crystal, symmetry, case, lab value, theory, remark, result
double perovskite Sr2MnTeO6, P2_1/c, -, -, HSE, -, calculated smallest direct gap 2.81 eV; crystal density 5.80 g/cm3; signed distance to the hull of all other phases (positive above) -26 meV/atom
InSiPS2, P222, -, -, r²SCAN, -, calculated smallest direct gap 1.20 eV
Ba3ScB9O18, P6_3/m, -, -, HSE, -, calculated smallest direct gap 7.49 eV; calculated band gap including spin-orbit coupling 7.31 eV
strontium titanium nitride Sr5Ti2N6, C2/c, -, -, r²SCAN, -, calculated smallest direct gap 2.04 eV
barium indate (Ba2In2O5), C2/c, -, "Ba2In2O5 (Ima2): optical gap 2.94 eV (at an unstated temperature, by diffuse reflectance spectroscopy, on a polycrystal)", GW (G0W0 from r²SCAN), -, "calculated smallest direct gap 2.42 eV; quasi-particle pole strength at the valence band top 0.76; quasiparticle weight at the conduction band minimum 0.82; calculated band gap including spin-orbit coupling 2.42 eV; calculated direct gap E_g,dir with spin-orbit coupling included 2.42 eV"
Na2Ca3B5O8(SO4)2(OH)2Cl, C2/c, -, -, HSE, -, calculated smallest direct gap 7.53 eV; calculated band gap including spin-orbit coupling 7.51 eV
Zn2Si2AsP3, C2, -, -, HSE, -, calculated smallest direct gap 1.90 eV
potassium tantalate (KTaO3), Pm-3m, -, "smallest direct gap 4.35 eV (single crystal, spectroscopic ellipsometry)", HSE, -, calculated smallest direct gap 4.23 eV
SiAs4Se8, F-43m, -, -, GW (G0W0 from r²SCAN), -, "calculated smallest direct gap 1.73 eV; quasi-particle pole strength at the valence band top 0.75; quasiparticle weight at the conduction band minimum 0.77; calculated band gap including spin-orbit coupling 1.06 eV; calculated direct gap E_g,dir with spin-orbit coupling included 1.68 eV"
cesium magnesium bromide (CsMgBr3), P6_3/mmc, -, -, HSE, -, calculated smallest direct gap 5.47 eV; calculated band gap including spin-orbit coupling 5.45 eV
rubidium cerium yttrium telluride Rb3Ce2YTe6, C2/m, -, -, HSE, -, calculated smallest direct gap 2.65 eV
C17H16Br2N2, P-1, -, -, r²SCAN+rVV10, -, calculated smallest direct gap 3.37 eV
BaEuZr2O6, P4/mmm, -, -, HSE, -, calculated smallest direct gap 2.40 eV
Na2Cd2OsO6, C2/m, -, -, r²SCAN, -, calculated smallest direct gap 0.11 eV; calculated band gap including spin-orbit coupling 0.08 eV
K3H2I3, C2/m, -, -, HSE, -, "calculated smallest direct gap 5.33 eV; calculated band gap including spin-orbit coupling 4.98 eV; calculated direct gap E_g,dir with spin-orbit coupling included 5.00 eV"
sodium uranium fluoride Na2UF8, I4/mmm, -, -, r²SCAN, -, calculated smallest direct gap 3.21 eV; calculated band gap including spin-orbit coupling 3.03 eV
sodium thallium bromide NaTlBr2, R-3m, -, -, HSE, -, "calculated smallest direct gap 3.85 eV; calculated band gap including spin-orbit coupling 3.34 eV; calculated direct gap E_g,dir with spin-orbit coupling included 3.66 eV"
dysprosium titanate (Dy2Ti2O7), Fd-3m, -, -, HSE, 4f levels left out, calculated smallest direct gap 4.50 eV
radium scandium neptunium oxide Ra2ScNpO6, Fm-3m, -, -, HSE, -, calculated smallest direct gap 2.98 eV
potassium neptunium molybdenum oxide KNpMoO6, P-31c, -, -, HSE, -, calculated smallest direct gap 2.00 eV
Cs2PbGe, P-42c, -, -, r²SCANh, -, calculated smallest direct gap 1.57 eV; calculated band gap including spin-orbit coupling 1.41 eV; crystal density 4.93 g/cm3; signed distance to the hull of all other phases (positive above) 11 meV/atom
cesium scandium uranium sulfide CsScUS5, Cmcm, -, -, HSE, -, calculated smallest direct gap 2.43 eV
YAlGeO5, Pbam, -, -, HSE, -, calculated smallest direct gap 5.95 eV; calculated band gap including spin-orbit coupling 5.95 eV
NaBaLaSiO5, Ima2, -, -, HSE, -, calculated smallest direct gap 5.66 eV
lanthanum gold gallium selenide La2AuGaSe5, Cmc2_1, -, -, r²SCAN+rVV10, -, calculated smallest direct gap 0.68 eV; calculated band gap including spin-orbit coupling 0.63 eV
RbCeVO5, C2/c, -, -, HSE, -, "calculated smallest direct gap 3.89 eV; calculated band gap including spin-orbit coupling 3.79 eV; calculated direct gap E_g,dir with spin-orbit coupling included 3.81 eV"
strontium gallium nitride Sr3Ga3N5, P-1, -, -, HSE, -, calculated smallest direct gap 2.55 eV; calculated band gap including spin-orbit coupling 2.54 eV
half-Heusler titanium nickel tin, F-43m, -, -, HSEsol, -, calculated smallest direct gap 1.61 eV
barium magnesium fluoride Ba2Mg3F10, C2/m, -, -, r²SCAN, -, calculated smallest direct gap 8.23 eV
CrMoSiO6, P4_2nm, -, -, HSE, -, calculated smallest direct gap 2.42 eV
Mn(HF2)F3, C2/c, -, -, r²SCAN+U+rVV10, -, calculated smallest direct gap 1.62 eV
orthorhombic zinc germanium nitride, -, geometry: r2SCAN, band gap 3.3 eV (approximate value), r²SCANh, -, calculated smallest direct gap 3.06 eV